{"formula": "KBiGeS4", "sg": "P21/c, no. 14", "expt.": "volume 26.33 Å³/atom (93 K, diffraction)", "xc": "r²SCAN+rVV10", "average volume per atom [Å³/atom]": 25.8}